Compound & Space group & Case & experiment & Functional & Atomic volume [Å3/atom] \\
\hline
ordered HfTe$_{0.25}$Se$_{0.75}$ & #5 & - & - & r²SCAN & 20.4 \\
MgTl$_{2}$SiTe$_{4}$ & #121 & -3% uniaxial strain along [100] & - & HSE & 31.9 \\
Mn$_{3}$Ni$_{12}$In & #123 & - & - & r²SCAN & 11.6 \\
ilmenite-type ZnSiO3 & R-3 & -1.5% uniaxial strain along [1-100] & unstrained ZnSiO3 (C2/c): volume = 11.05 Å³/atom (diffraction) & rigid-ion Morse (force field) & 9.0 \\
Am$_{2}$(CN$_{2}$)Cl$_{2}$ & #12 & - & - & r²SCAN & 20.4 \\
Ti$_{4}$Mo$_{3}$ & #12 & +3% biaxial strain in the (100) plane & - & GGA-PBEsol & 16.0 \\
ordered Cd$_{2}$Sn$_{0.5}$Si$_{0.5}$O$_{4}$ & #10 & - & - & GGA-PBEsol & 11.8 \\
Co$_{3}$Ga$_{4}$ & #119 & - & - & r²SCAN & 12.6 \\
Ca3SiO & Pm-3m & - & Ca3SiO (Pnma): volume = 20.98 Å³/atom (diffraction) & LDA & 19.6 \\
AuZr$_{4}$S$_{8}$ & #216 & - & - & r²SCAN & 22.9 \\
AsP$_{5}$ & #8 & - & - & r²SCAN+D3(BJ) & 20.4 \\
ZrTiSi2 & Pmm2 & at 3 GPa & - & GGA-PBEsol & 15.5 \\
C15H11NO2S6 & P-1 & - & - & r²SCAN+rVV10 & 11.7 \\
Ag$_{3}$Al$_{5}$ & #8 & +2% biaxial strain in the (001) plane & - & PET-MAD-S 1.6 (machine-learned potential) & 16.7 \\
InGeBi & #62 & - & - & GGA-PBEsol & 25.2 \\
Co2PdSe4 & P1 & Cm order & - & MACE-MPA-0 (machine-learned potential) & 17.6 \\
Ag$_{3}$AuIn$_{8}$ & #72 & - & - & GGA-PBEsol & 21.8 \\
La$_{8}$Co$_{2}$In & #12 & - & - & r²SCAN & 30.0 \\
SrPdSb & P-6m2 & - & - & r²SCAN+rVV10 & 26.8 \\
GeAs$_{2}$Te$_{4}$ & #166 & -2% uniaxial strain along [11-20] & - & rev-vdW-DF2 & 27.6 \\
lithium nitrate (LiNO3) & #167 & uniaxial strain ε = +1.5% along [1-100] & - & GGA-PBEsol & 9.5 \\
KI (potassium iodide) & #225 & - & volume = 44.09 Å³/atom (diffraction) & r²SCAN & 44.7 \\
Sc$_{3}$Cu$_{2}$Ga$_{7}$ & #166 & - & - & r²SCAN & 16.2 \\
La$_{2}$Zr$_{3}$Si$_{4}$ & #14 & - & - & r²SCAN & 21.8 \\
Ti3MnRu2Al3 & P-62m & - & - & r²SCAN & 14.6 \\
Sn2PbSi & P-6m2 & -3% uniaxial strain along [0001] & - & LDA & 29.6 \\
ScInZnSe$_{3}$ & #63 & - & - & r²SCANh & 24.9 \\
AlHTe & #71 & - & - & r²SCAN+rVV10 & 29.3 \\
CsAgS$_{4}$ & #19 & - & - & r²SCAN+rVV10 & 26.9 \\
In$_{2}$S (indium(I) sulfide) & #164 & - & - & GGA-PBEsol & 24.3 \\
Bi$_{3}$Mo$_{2}$SbO$_{12}$ & #1 & - & - & r²SCAN & 14.0 \\
TaReB & #51 & - & - & r²SCAN & 12.5 \\